Calculations on Ba$_{6}$NiPtAu$_{2}$ in R3 with r²SCAN yield a formation energy relative to the convex hull of 93 meV/atom, a cohesive energy of the solid of 3.41 eV/atom, an electronic density of states at the Fermi level N(E$_{F}$) of 0.46 per eV per atom, a bare linear specific-heat coefficient γ$_{b}$ of 10.8 mJ/(mol K²), a ρ of 5.96 g/cm3 and a ΔE$_{f}$ with SOC of -0.447 eV/atom.
Calculations on Fe4CoAl2 in R-3m with r²SCAN, harmonic yield a phonon entropy at 298 K calculated with r2SCAN of 172.9 J/(mol K), a r2SCAN maximum zone-center phonon frequency without the nonanalytic correction of 345 1/cm, a wavenumber of the largest imaginary mode at the r²SCAN level (written as negative, 0 if absent) of 0 1/cm, a r2SCAN frequency of the lowest optical mode at Γ (negative values denote imaginary frequencies) of 167 1/cm, a centre of gravity of the r²SCAN vibrational density of states of 236 1/cm and a zero-point energy (r2SCAN) of 43.9 meV/atom.
Calculations on ZrCrSi2 in Pbam with r²SCAN yield a formation energy relative to the convex hull of 37 meV/atom, a cohesive energy of the solid of 5.20 eV/atom, an electronic density of states at the Fermi level N(E$_{F}$) of 0.43 per eV per atom, a bare linear specific-heat coefficient γ$_{b}$ of 4.04 mJ/(mol K²) and a ρ of 5.47 g/cm3.
With r²SCAN, we obtain for Y$_{2}$NiSn$_{6}$ in Cmmm a formation energy relative to the convex hull of 0.0 meV/atom, a cohesive energy of the solid of 4.10 eV/atom, an electronic density of states at the Fermi level N(E$_{F}$) of 0.32 per eV per atom, a bare linear specific-heat coefficient γ$_{b}$ of 6.84 mJ/(mol K²), a ρ of 7.23 g/cm3 and a ΔE$_{f}$ with SOC of -0.489 eV/atom.
With r²SCAN, we obtain for Ti$_{3}$Co$_{2}$Ir in P$\bar{3}$m1 a formation energy relative to the convex hull of 0.0 meV/atom, a cohesive energy of the solid of 5.74 eV/atom, an electronic density of states at the Fermi level N(E$_{F}$) of 0.59 per eV per atom, a bare linear specific-heat coefficient γ$_{b}$ of 8.40 mJ/(mol K²), a ρ of 9.00 g/cm3 and a ΔE$_{f}$ with SOC of -0.634 eV/atom.
Calculations on NbCoC$_{2}$ in P4/mmm with PBEsol+DMFT yield a coefficient of the T-linear term in the electronic heat capacity of 6.452 mJ/(mol K²).
Calculations on Gd(SeO$_{3}$)Cl in Pnma with r²SCAN yield a phonon contribution to the entropy (T = 50 K) of 21.6 J/(mol K), a phonon contribution to the entropy (T = 100 K) of 58.8 J/(mol K), a phonon contribution to the entropy (T = 200 K) of 120.6 J/(mol K), a phonon contribution to the entropy (T = 298 K) of 165.6 J/(mol K), a phonon contribution to the entropy (T = 600 K) of 258.0 J/(mol K) and a phonon contribution to the entropy (T = 1000 K) of 331.2 J/(mol K).
With r²SCAN+rVV10, we obtain for non-crystalline In–Hf–Si–O (21.8 at.% In, 8.9 at.% Hf, 6.3 at.% Si and 63 at.% O) (remark: a learned potential made the glass) a vibrational entropy (300 K) of 2.50 k_B per atom and a phonon zero-point energy of 69.8 meV/atom.
Calculations on Mg$_{6}$RhBi$_{2}$ in P$\bar{6}$2m with r²SCAN yield a formation energy relative to the convex hull of 42 meV/atom, a cohesive energy of the solid of 2.54 eV/atom, an electronic density of states at the Fermi level N(E$_{F}$) of 0.41 per eV per atom, a bare linear specific-heat coefficient γ$_{b}$ of 8.82 mJ/(mol K²), a ρ of 5.39 g/cm3 and a ΔE$_{f}$ with SOC of -0.283 eV/atom.
Calculations on ZnHfO$_{3}$ in Pc with PET-MAD, harmonic, at constant volume, on a structure that the potential relaxed and DFT didn't yield a harmonic vibrational heat capacity at T = 298 K using a machine-learning force field (MLFF) of 96.0 J/(mol K).
Experimentally, CaMoO4 (I41/a) has a linear thermal expansion coefficient of 15.9 10⁻⁶/K (scheelite, polycrystal, 298 to 1123 K, dilatometry), a Grüneisen parameter of 0.884 (293 K, Hill average from single-crystal elastic constants), a heat capacity of 114.3 J/(mol K) (298.15 K, low-temperature calorimetry) and a standard entropy of 122.6 J/(mol K) (single crystal, 298 K). With GGA-PBEsol, we obtain for scheelite-type CaMoO4 in I41/a a wavenumber of the lowest-lying optical phonon at the Brillouin zone centre (negative if imaginary) of 103.0 1/cm, an isotropically averaged linear thermal expansion coefficient (TEC) at 300 K of 12.48 10⁻⁶/K, a heat-capacity-weighted average of the mode Grüneisen parameters at 300 K of 1.246, a C$_{P}$(T = 300 K) of 115.08 J/(mol K) and an entropy at 298.15 K of 123.12 J/(mol K).
Calculations on La$_{4}$RuIr in Cmmm with PBEsol+DMFT yield a coefficient of the T-linear term in the electronic heat capacity of 8.970 mJ/(mol K²).
With r²SCAN, we obtain for Chevrel phase NpMo$_{6}$Se$_{8}$ in R$\bar{3}$ a formation energy relative to the convex hull of 0.0 meV/atom, a cohesive energy of the solid of 4.71 eV/atom, an electronic density of states at the Fermi level N(E$_{F}$) of 0.55 per eV per atom, a bare linear specific-heat coefficient γ$_{b}$ of 19.5 mJ/(mol K²), a ρ of 7.66 g/cm3 and a ΔE$_{f}$ with SOC of -0.806 eV/atom.
With r²SCAN, we obtain for La(CN$_{2}$)F in P2$_{1}$/m a C$_{v}$(50 K) of 16.5 J/(mol K), a C$_{v}$(100 K) of 45.0 J/(mol K), a C$_{v}$(200 K) of 76.0 J/(mol K), a C$_{v}$(298 K) of 90.0 J/(mol K), a C$_{v}$(600 K) of 107.5 J/(mol K) and a C$_{v}$(1000 K) of 116.5 J/(mol K).
Calculations on Rh4AuIn5 in P4/mmm with r²SCAN yield a formation energy relative to the convex hull of 39 meV/atom, a cohesive energy of the solid of 4.15 eV/atom, an electronic density of states at the Fermi level N(E$_{F}$) of 0.34 per eV per atom, a bare linear specific-heat coefficient γ$_{b}$ of 8.1 mJ/(mol K²), a ρ of 11.48 g/cm3 and a ΔE$_{f}$ with SOC of -0.430 eV/atom.
Calculations on STe7V2W2 in P3m1, No. 156 (-1% biaxial strain in the (0001) plane) with PBEsol+DMFT yield a coefficient of the T-linear term in the electronic heat capacity of 40.38 mJ/(mol K²).